Formula, Space group, Functional, Result, observed
Mn2FeAs2, Ibam, r2SCAN meta-GGA, manganese site moment 4.11 μ_B; iron site moment -2.59 μ_B; arsenic site moment -0.05 μ_B, -
C6H18Cl4P2Re, P21/c, r²SCAN+rVV10, rhenium site moment 1.70 μ_B, -
Mn2FeMoO6, #1, r²SCAN+U, iron site moment 3.88 μ_B; molybdenum site moment -0.41 μ_B, "Mn2FeMoO6 (R3): ordered moment 3.4 μB (for Fe, 10 K, powder neutron diffraction), ordered moment 1.1 μB (for Mo, 10 K, powder neutron diffraction)"
La6AuSn2, #189, r2SCAN meta-GGA, gold site moment -0.05 μ_B; tin site moment -0.07 μ_B, -
BaCa2AgF8, #2, r2SCAN meta-GGA, silver site moment 0.57 μ_B, -
MgTaTeO6, P-31c, r2SCAN meta-GGA, tantalum site moment 0.07 μ_B; tellurium site moment 0.13 μ_B; oxygen site moment 0.09 μ_B, -
Ba2RhZrO6, #225, r2SCAN meta-GGA, rhodium site moment 0.49 μ_B; oxygen site moment 0.07 μ_B, -
Ce2MnScS6, R3, r2SCAN meta-GGA, manganese site moment 4.28 μ_B; scandium site moment 0.05 μ_B, -
Hf6FeCo5, #71, r2SCAN meta-GGA, iron site moment 1.33 μ_B, -
BaMoOF4, #57, r²SCAN+U, molybdenum site moment 1.10 μ_B; oxygen site moment -0.06 μ_B, -
Li3Mn2ScSe6, C2/m, r2SCAN meta-GGA, manganese site moment 3.99 μ_B; scandium site moment 0.03 μ_B, -
Mn3O4F2, #14, r²SCAN+U, fluorine site moment 0.03 μ_B, -
Ni2RhGe, Fmmm, r2SCAN meta-GGA, rhodium site moment 0.23 μ_B, -
NiH2P2O6·6H2O, #14, r²SCAN+U+rVV10, nickel site moment 1.74 μ_B, -
SrEuCu2Se2F2, #99, r2SCAN meta-GGA, europium site moment 6.74 μ_B, -
Ba4TaP4, #137, r²SCAN+rVV10, barium site moment 0.06 μ_B; tantalum site moment 0.09 μ_B, -